Task: estimate the LDA (VWN) result for half-Heusler NiSbSc.
Answer: calculated Eg 0.28 eV
Experimentally, it has a band gap of 0.38 eV (Arrhenius fit of resistivity).